Formula	Space group	System	Functional	Result	experiment
NaCaCuO2	#107	-	LAK	formation energy -1.96 eV/atom	-
CuInSnTe4	#82	-	r2SCAN with spin-orbit coupling	Rashba coefficient of the valence edge in r2SCAN 0.48 eV Å; valley splitting of the valence edge in r2SCAN 0.000 meV	-
KCrP2S7	#5	-	r2SCAN	volume 24.0 Å³/atom	volume 23.16 Å³/atom (diffraction)
BiCoS3	#99	-	PBEsol	lattice constant a 4.061 Å; density 6.237 g/cm³; mean distance to the nearest neighbour 2.299 Å; shortest distance from Bi to its first shell of neighbours 2.812 Å; longest distance from Bi to its first shell of neighbours 3.032 Å	-
NaMnH3	#123	-	r2SCANh	calculated band gap 0.00 eV	-
brucite MgH2O2	-	[11-20], [1-100] shear strain component = +3.6%	GW (G₀W₀@PBE)	calculated band gap 7.53 eV	-
K2PbO3 (potassium plumbate)	#36	-	HSE06, of the electrons alone, at long wavelengths	birefringence 0.236; refractive index 1.779	-
TiS2 (titanium(IV) sulfide)	#164	atomically thin sheet, 4-layer-thick film	PBE+D3(BJ)	cleavage energy 0.57 J/m2	-